First-principles data

Crystal & Symmetry & Case & Functional & Result & experiment \\
\hline
ordered Mg$_{0.5}$Hg$_{0.5}$S & No. 122 & - & r2SCAN meta-GGA & vibrational contribution to the entropy at 50 K 13.4 J/(mol K); vibrational contribution to the entropy at 100 K 27.8 J/(mol K); vibrational contribution to the entropy at 200 K 51.8 J/(mol K); vibrational contribution to the entropy at 298 K 69.0 J/(mol K); vibrational contribution to the entropy at 600 K 102.2 J/(mol K); vibrational contribution to the entropy at 1000 K 127.2 J/(mol K) & - \\
La$_{4}$Cu$_{3}$Sb$_{8}$ & No. 115 & - & r2SCAN+rVV10 & ΔE$_{hull}$ 3 meV atom⁻¹; cohesive energy 4.33 eV/atom; density of states at the Fermi energy 0.33 per eV per atom; bare Sommerfeld coefficient 11.9 mJ/(mol K²); ρ 7.31 g/cm^3; formation energy with SOC -0.885 eV/atom & - \\
BaAl2S4 & I422 & - & PET-OMAD-S (machine-learned potential) & entropy S at T = 298.15 K 205.52 J/(mol K) & - \\
ZrPdPtZn & No. 119 & - & r2SCAN meta-GGA & ΔE$_{hull}$ 68 meV atom⁻¹; cohesive energy 5.07 eV/atom; density of states at the Fermi energy 0.28 per eV per atom; bare Sommerfeld coefficient 2.64 mJ/(mol K²); ρ 11.8 g/cm^3; formation energy with SOC -0.824 eV/atom & - \\
MgHfNi$_{4}$ & No. 216 & - & PBEsol+DMFT & electronic specific heat coefficient 12.348 mJ/(mol K²) & - \\
La5Ag2Sn & I4/mcm & - & r2SCAN meta-GGA & ΔE$_{hull}$ 12 meV atom⁻¹; cohesive energy 3.98 eV/atom; density of states at the Fermi energy 1.00 per eV per atom; bare Sommerfeld coefficient 18.96 mJ/(mol K²); ρ 6.81 g/cm^3; formation energy with SOC -0.404 eV/atom & - \\
La3AgSiSe7 & P63 & - & r2SCAN meta-GGA & vibrational contribution to the entropy at 50 K 66 J/(mol K); vibrational contribution to the entropy at 100 K 184 J/(mol K); vibrational contribution to the entropy at 200 K 354 J/(mol K); vibrational contribution to the entropy at 298 K 464 J/(mol K); vibrational contribution to the entropy at 600 K 667 J/(mol K); vibrational contribution to the entropy at 1000 K 820 J/(mol K) & - \\
Ti$_{2}$Cr$_{2}$N$_{3}$ & No. 139 & - & PBEsol+DMFT & electronic specific heat coefficient 26.285 mJ/(mol K²) & - \\
TiCo$_{4}$In & No. 216 & - & r2SCAN meta-GGA & ΔE$_{hull}$ 61 meV atom⁻¹; cohesive energy 4.45 eV/atom; density of states at the Fermi energy 1.35 per eV per atom; bare Sommerfeld coefficient 19.14 mJ/(mol K²); ρ 8.36 g/cm^3 & - \\
Mg2YCo2 & I4/mmm & - & PBEsol+DMFT & electronic specific heat coefficient 54.35 mJ/(mol K²) & - \\
ScTi$_{4}$Rh$_{5}$ & No. 123 & - & r2SCAN meta-GGA & ΔE$_{hull}$ 26 meV atom⁻¹; cohesive energy 5.84 eV/atom; density of states at the Fermi energy 1.04 per eV per atom; bare Sommerfeld coefficient 24.4 mJ/(mol K²); ρ 8.23 g/cm^3 & - \\
Ti$_{2}$TaZn$_{2}$ & No. 139 & - & r2SCAN meta-GGA & ΔE$_{hull}$ 108 meV atom⁻¹; cohesive energy 4.16 eV/atom; density of states at the Fermi energy 0.68 per eV per atom; bare Sommerfeld coefficient 8.00 mJ/(mol K²); ρ 8.42 g/cm^3; formation energy with SOC -0.106 eV/atom & - \\
Ti$_{2}$GaSi$_{3}$ & No. 38 & - & a learned potential, harmonic, at constant volume, without any electrons' part, on a structure that the potential relaxed and DFT didn't & constant-volume heat capacity C$_{V}$ at 298 K (MLIP, harmonic approximation) 130.2 J/(mol K) & - \\
Zr$_{2}$FeCo$_{6}$ & No. 12 & - & r2SCAN meta-GGA & ΔE$_{hull}$ 73 meV atom⁻¹; cohesive energy 5.09 eV/atom; density of states at the Fermi energy 0.80 per eV per atom; bare Sommerfeld coefficient 17.10 mJ/(mol K²); ρ 8.26 g/cm^3 & - \\
YPt$_{2}$Zn$_{5}$ & No. 71 & - & r2SCAN meta-GGA & ΔE$_{hull}$ 62 meV atom⁻¹; cohesive energy 3.44 eV/atom; density of states at the Fermi energy 0.35 per eV per atom; bare Sommerfeld coefficient 6.56 mJ/(mol K²); ρ 9.76 g/cm^3; formation energy with SOC -0.568 eV/atom & - \\
BaY2PdO5 & P4/mbm & - & r2SCAN meta-GGA & heat capacity at 50 K and constant volume 37.8 J/(mol K); heat capacity at 100 K and constant volume 95.4 J/(mol K); heat capacity at 200 K and constant volume 158.4 J/(mol K); heat capacity at 298 K and constant volume 186.3 J/(mol K); heat capacity at 600 K and constant volume 213.3 J/(mol K); heat capacity at 1000 K and constant volume 220.5 J/(mol K) & - \\
Sn$_{4}$AsSeS$_{2}$ & No. 10 & - & r2SCAN+rVV10 & ΔE$_{hull}$ 90 meV atom⁻¹; cohesive energy 3.54 eV/atom; density of states at the Fermi energy 0.31 per eV per atom; bare Sommerfeld coefficient 5.84 mJ/(mol K²); ρ 5.89 g/cm^3; formation energy with SOC -0.305 eV/atom & - \\
Pt2Te & C2/m & - & r2SCAN meta-GGA & ΔE$_{hull}$ 75 meV atom⁻¹; cohesive energy 4.72 eV/atom; density of states at the Fermi energy 0.43 per eV per atom; bare Sommerfeld coefficient 3.06 mJ/(mol K²); ρ 14.82 g/cm^3; formation energy with SOC -0.127 eV/atom & - \\
HfNiP & P-6m2 & - & PBEsol+DMFT & electronic specific heat coefficient 4.236 mJ/(mol K²) & - \\
theta-iron carbide (Fe3C) & - & - & r2SCAN meta-GGA & ΔE$_{hull}$ 157 meV atom⁻¹; cohesive energy 5.25 eV/atom; density of states at the Fermi energy 0.59 per eV per atom; bare Sommerfeld coefficient 5.52 mJ/(mol K²); ρ 7.75 g/cm^3 & Sommerfeld coefficient 6.24 mJ/(mol K²), density 7694 kg/m³ (298 K) \\
tetragonal cesium bifluoride (CsHF2) & - & - & r2SCAN meta-GGA & vibrational contribution to the entropy at 50 K 26.4 J/(mol K); vibrational contribution to the entropy at 100 K 59.6 J/(mol K); vibrational contribution to the entropy at 200 K 102.4 J/(mol K); vibrational contribution to the entropy at 298 K 129.6 J/(mol K); vibrational contribution to the entropy at 600 K 184.0 J/(mol K); vibrational contribution to the entropy at 1000 K 229.6 J/(mol K) & standard entropy 135 J/(mol K) (298.15 K, evaluated compilation) \\
half-Heusler MgCuSb & No. 216 & - & r2SCAN meta-GGA & average linear thermal expansion coefficient at 300 K 15.95 ppm/K; macroscopic Grüneisen parameter at 300 K 1.805; Cp (300 K) 72.99 J/(mol K); entropy S at T = 298.15 K 102.09 J/(mol K) & - \\
GeSi4C5 & I-4 & - & r2SCAN meta-GGA & frequency of the lowest Γ-point optical mode (negative values denote imaginary frequencies) 289.8 cm-1; average linear thermal expansion coefficient at 300 K 2.530 ppm/K; macroscopic Grüneisen parameter at 300 K 0.766; Cp (300 K) 139.3 J/(mol K); entropy S at T = 298.15 K 91.43 J/(mol K) & - \\
Ba$_{2}$HfOS$_{3}$ & No. 12 & - & PET-MAD, harmonic, on a structure that the potential relaxed and DFT didn't & ω$_{upper}$/ω$_{lower}$ of the lowest phonon gap (MLIP, 1 if none) 1.4; zero-point energy from a machine-learned potential 35.5 meV atom⁻¹; vibrational entropy at 298 K by a learned potential 233.1 J/(mol K) & - \\
BaPdPtO$_{6}$ & No. 149 & - & r2SCAN meta-GGA & heat capacity at 50 K and constant volume 36.9 J/(mol K); heat capacity at 100 K and constant volume 75.6 J/(mol K); heat capacity at 200 K and constant volume 135.9 J/(mol K); heat capacity at 298 K and constant volume 171.0 J/(mol K); heat capacity at 600 K and constant volume 207.9 J/(mol K); heat capacity at 1000 K and constant volume 218.7 J/(mol K) & - \\
ScPdAg & No. 63 & - & r2SCAN meta-GGA & ΔE$_{hull}$ 66 meV atom⁻¹; cohesive energy 4.21 eV/atom; density of states at the Fermi energy 0.46 per eV per atom; bare Sommerfeld coefficient 3.24 mJ/(mol K²); ρ 8.13 g/cm^3 & - \\
C15 CaPd2 & Fd-3m & - & r2SCAN meta-GGA & ΔE$_{hull}$ 0.0 meV atom⁻¹; cohesive energy 4.14 eV/atom; density of states at the Fermi energy 0.55 per eV per atom; bare Sommerfeld coefficient 3.90 mJ/(mol K²); ρ 7.45 g/cm^3 & - \\
Hf5In & Cmmm & - & r2SCAN meta-GGA & ΔE$_{hull}$ 18 meV atom⁻¹; cohesive energy 5.81 eV/atom; density of states at the Fermi energy 1.10 per eV per atom; bare Sommerfeld coefficient 15.60 mJ/(mol K²); ρ 12.69 g/cm^3; formation energy with SOC -0.105 eV/atom & - \\
GaRuSbO$_{6}$ & No. 102 & - & r2SCAN meta-GGA & heat capacity at 50 K and constant volume 13.5 J/(mol K); heat capacity at 100 K and constant volume 54.0 J/(mol K); heat capacity at 200 K and constant volume 121.5 J/(mol K); heat capacity at 298 K and constant volume 161.1 J/(mol K); heat capacity at 600 K and constant volume 204.3 J/(mol K); heat capacity at 1000 K and constant volume 216.9 J/(mol K) & - \\
Al2VO5 & Cmcm & - & r2SCAN+U & heat capacity at 50 K and constant volume 8.8 J/(mol K); heat capacity at 100 K and constant volume 37.6 J/(mol K); heat capacity at 200 K and constant volume 96.8 J/(mol K); heat capacity at 298 K and constant volume 135.2 J/(mol K); heat capacity at 600 K and constant volume 178.4 J/(mol K); heat capacity at 1000 K and constant volume 191.2 J/(mol K) & - \\
RuCoSi & No. 129 & -1.5% biaxial strain in the (001) plane & PBEsol+DMFT & electronic specific heat coefficient 15.402 mJ/(mol K²) & - \\
CoInGe & No. 62 & - & PBEsol+DMFT at 600 K with a fixed double counting & percentage of magnetic-ion-derived states at the poorer edge of the DMFT gap E$_{g}$, reported as 0 if E$_{g}$ is zero or set by a wide band 0.00 %; electronic heat capacity coefficient by DMFT 7.08 mJ/(mol K²) & - \\